DFT results

At the r2SCAN meta-GGA level, Ti3InN2 in P63/mmc, no. 194 shows an unscreened Drude plasma energy of 2.86 eV, a lowest principal unscreened plasma frequency of 2.75 eV, a ħω of the lowest plasmon of 14.37 eV, a negative of the ratio of the real to the imaginary part of the permittivity at 633 nm of 0.22, a solar absorptivity of the opaque material of 40 % and a fraction of daylight transmitted by a 10-nm-thick film of 22 %.

At the r2SCAN meta-GGA level, Ag3Sb in Pmmn shows an unscreened Drude plasma energy of 3.36 eV, a lowest principal unscreened plasma frequency of 3.05 eV, a ħω of the lowest plasmon of 10.83 eV, a solar absorptivity of the opaque material of 39 %, a fraction of daylight transmitted by a 10-nm-thick film of 16 % and a hyperbolic spectral bandwidth Δ(ħω) of 0.00 eV.

According to r2SCAN meta-GGA, Pd2PtSb in F-43m has an unscreened Drude plasma energy of 7.15 eV, a ħω of the lowest plasmon of 17.22 eV, a negative of the ratio of the real to the imaginary part of the permittivity at 633 nm of 0.73, a solar absorptivity of the opaque material of 34 %, a fraction of daylight transmitted by a 10-nm-thick film of 45 % and a mean imaginary part of the interband dielectric function from 800 to 2500 nm of 15.

At the r2SCAN meta-GGA level, AlGa2Ni4Sc in R-3m, no. 166 shows an unscreened Drude plasma energy of 5.55 eV, a lowest principal unscreened plasma frequency of 5.16 eV, a ħω of the lowest plasmon of 16.14 eV, a negative of the ratio of the real to the imaginary part of the permittivity at 633 nm of 0.03, a solar absorptivity of the opaque material of 42 % and a fraction of daylight transmitted by a 10-nm-thick film of 31 %.

At the r2SCAN meta-GGA level, In4Rh5Mn in P4/mmm, no. 123 shows an unscreened Drude plasma energy of 4.01 eV, a lowest principal unscreened plasma frequency of 3.53 eV, a ħω of the lowest plasmon of 12.71 eV, a negative of the ratio of the real to the imaginary part of the permittivity at 633 nm of 0.09, a solar absorptivity of the opaque material of 45 % and a fraction of daylight transmitted by a 10-nm-thick film of 29 %.

According to r2SCAN meta-GGA, NiSi2 in Fm-3m, no. 225 has an unscreened Drude plasma energy of 5.37 eV, a ħω of the lowest plasmon of 20.03 eV, a solar absorptivity of the opaque material of 47 %, a fraction of daylight transmitted by a 10-nm-thick film of 26 % and a mean imaginary part of the interband dielectric function from 800 to 2500 nm of 19. When it is measured, the plasma energy is 4.6 eV (Drude fit to optical constants).

According to r2SCAN meta-GGA, SnZn2Rh4Zr in P4/mmm, no. 123 has an unscreened Drude plasma energy of 3.26 eV, a lowest principal unscreened plasma frequency of 3.08 eV, a ħω of the lowest plasmon of 16.34 eV, a solar absorptivity of the opaque material of 47 %, a fraction of daylight transmitted by a 10-nm-thick film of 17 % and a hyperbolic spectral bandwidth Δ(ħω) of 0.00 eV.

According to r2SCAN meta-GGA, AuMg11Ba in C2/m, no. 12 has an unscreened Drude plasma energy of 4.19 eV, a lowest principal unscreened plasma frequency of 3.83 eV, a ħω of the lowest plasmon of 10.04 eV, a negative of the ratio of the real to the imaginary part of the permittivity at 633 nm of 1.3, a solar absorptivity of the opaque material of 21 % and a fraction of daylight transmitted by a 10-nm-thick film of 25 %.

At the r2SCAN meta-GGA level, Zn3MgCa2 in R-3m, no. 166 shows an unscreened Drude plasma energy of 5.66 eV, a lowest principal unscreened plasma frequency of 5.34 eV, a ħω of the lowest plasmon of 11.22 eV, a negative of the ratio of the real to the imaginary part of the permittivity at 633 nm of 1.7, a solar absorptivity of the opaque material of 22 % and a fraction of daylight transmitted by a 10-nm-thick film of 39 %.

According to r2SCAN meta-GGA, AlTaCo2 in Fm-3m, no. 225 has an unscreened Drude plasma energy of 3.25 eV, a solar absorptivity of the opaque material of 54 %, a fraction of daylight transmitted by a 10-nm-thick film of 20 % and a mean imaginary part of the interband dielectric function from 800 to 2500 nm of 13.

According to r²SCAN+rVV10, Sn2SbSe in P4mm, no. 99 has an unscreened Drude plasma energy of 5.07 eV, a lowest principal unscreened plasma frequency of 3.57 eV, a ħω of the lowest plasmon of 15.08 eV, a negative of the ratio of the real to the imaginary part of the permittivity at 633 nm of 0.46, a solar absorptivity of the opaque material of 35 % and a fraction of daylight transmitted by a 10-nm-thick film of 16 %.

At the r²SCAN+rVV10 level, BiCuHf in I4/mmm, no. 139 shows an unscreened Drude plasma energy of 3.55 eV, a lowest principal unscreened plasma frequency of 1.16 eV, a ħω of the lowest plasmon of 14.08 eV, a negative of the ratio of the real to the imaginary part of the permittivity at 633 nm of 0.22, a solar absorptivity of the opaque material of 42 % and a fraction of daylight transmitted by a 10-nm-thick film of 22 %.

At the r²SCAN+rVV10 level, La6As3Te2Se in C2/m, no. 12 shows an unscreened Drude plasma energy of 3.48 eV, a lowest principal unscreened plasma frequency of 3.21 eV, a ħω of the lowest plasmon of 1.41 eV, a width of the transparent region above the plasmon frequency of 0.44 eV, a solar absorptivity of the opaque material of 62 % and a fraction of daylight transmitted by a 10-nm-thick film of 63 %.

According to r2SCAN meta-GGA, Sc6SbAs2S3 in C2/m, no. 12 has an unscreened Drude plasma energy of 3.76 eV, a lowest principal unscreened plasma frequency of 3.17 eV, a ħω of the lowest plasmon of 18.07 eV, a solar absorptivity of the opaque material of 57 %, a fraction of daylight transmitted by a 10-nm-thick film of 48 % and a hyperbolic spectral bandwidth Δ(ħω) of 0.00 eV.

According to r2SCAN meta-GGA, Ga2Mg4Y in Cmmm, no. 65 has an unscreened Drude plasma energy of 5.32 eV, a lowest principal unscreened plasma frequency of 5.17 eV, a ħω of the lowest plasmon of 12.70 eV, a negative of the ratio of the real to the imaginary part of the permittivity at 633 nm of 0.28, a solar absorptivity of the opaque material of 33 % and a fraction of daylight transmitted by a 10-nm-thick film of 18 %.

At the r2SCAN meta-GGA level, La2YRh4Sn3 in P-4m2 shows an unscreened Drude plasma energy of 3.08 eV, a lowest principal unscreened plasma frequency of 2.34 eV, a ħω of the lowest plasmon of 13.26 eV, a solar absorptivity of the opaque material of 48 %, a fraction of daylight transmitted by a 10-nm-thick film of 25 % and a hyperbolic spectral bandwidth Δ(ħω) of 0.00 eV.

According to r2SCAN meta-GGA, Au3Pd4Fe in P4/mmm, no. 123 has an unscreened Drude plasma energy of 5.70 eV, a lowest principal unscreened plasma frequency of 5.18 eV, a negative of the ratio of the real to the imaginary part of the permittivity at 633 nm of 0.56, a solar absorptivity of the opaque material of 33 %, a fraction of daylight transmitted by a 10-nm-thick film of 27 % and a hyperbolic spectral bandwidth Δ(ħω) of 0.00 eV.

At the r2SCAN meta-GGA level, La2Cu2SnSi in P-6m2 shows an unscreened Drude plasma energy of 2.19 eV, a lowest principal unscreened plasma frequency of 0.68 eV, a ħω of the lowest plasmon of 12.90 eV, a solar absorptivity of the opaque material of 51 %, a fraction of daylight transmitted by a 10-nm-thick film of 35 % and a hyperbolic spectral bandwidth Δ(ħω) of 0.00 eV.

According to r2SCAN meta-GGA, Mg3InN in Pm-3m has an unscreened Drude plasma energy of 5.02 eV, a ħω of the lowest plasmon of 12.04 eV, a negative of the ratio of the real to the imaginary part of the permittivity at 633 nm of 1.1, a solar absorptivity of the opaque material of 38 %, a fraction of daylight transmitted by a 10-nm-thick film of 47 % and a mean imaginary part of the interband dielectric function from 800 to 2500 nm of 28.

At the r2SCAN meta-GGA level, MgGa in P4/mmm shows an unscreened Drude plasma energy of 9.91 eV, a lowest principal unscreened plasma frequency of 9.37 eV, a ħω of the lowest plasmon of 13.24 eV, a negative of the ratio of the real to the imaginary part of the permittivity at 633 nm of 0.76, a solar absorptivity of the opaque material of 17 % and a fraction of daylight transmitted by a 10-nm-thick film of 20 %.

According to r2SCAN meta-GGA, AlAgZr6 in I4/mmm, no. 139 has an unscreened Drude plasma energy of 3.79 eV, a lowest principal unscreened plasma frequency of 2.71 eV, a ħω of the lowest plasmon of 15.87 eV, a negative of the ratio of the real to the imaginary part of the permittivity at 633 nm of 0.28, a solar absorptivity of the opaque material of 40 % and a fraction of daylight transmitted by a 10-nm-thick film of 26 %.

At the r2SCAN meta-GGA level, Ru2LaSiP in I4mm, no. 107 shows an unscreened Drude plasma energy of 4.03 eV, a lowest principal unscreened plasma frequency of 3.28 eV, a ħω of the lowest plasmon of 16.01 eV, a solar absorptivity of the opaque material of 52 %, a fraction of daylight transmitted by a 10-nm-thick film of 28 % and a hyperbolic spectral bandwidth Δ(ħω) of 0.00 eV.

According to r2SCAN meta-GGA, Hf3TiN2 in Amm2 has an unscreened Drude plasma energy of 3.91 eV, a lowest principal unscreened plasma frequency of 2.86 eV, a ħω of the lowest plasmon of 18.25 eV, a solar absorptivity of the opaque material of 49 %, a fraction of daylight transmitted by a 10-nm-thick film of 30 % and a hyperbolic spectral bandwidth Δ(ħω) of 0.00 eV.

At the r2SCAN meta-GGA level, CoCrAs2 in P-3m1, no. 164 shows an unscreened Drude plasma energy of 4.70 eV, a lowest principal unscreened plasma frequency of 4.20 eV, a ħω of the lowest plasmon of 19.94 eV, a solar absorptivity of the opaque material of 49 %, a fraction of daylight transmitted by a 10-nm-thick film of 32 % and a hyperbolic spectral bandwidth Δ(ħω) of 0.00 eV.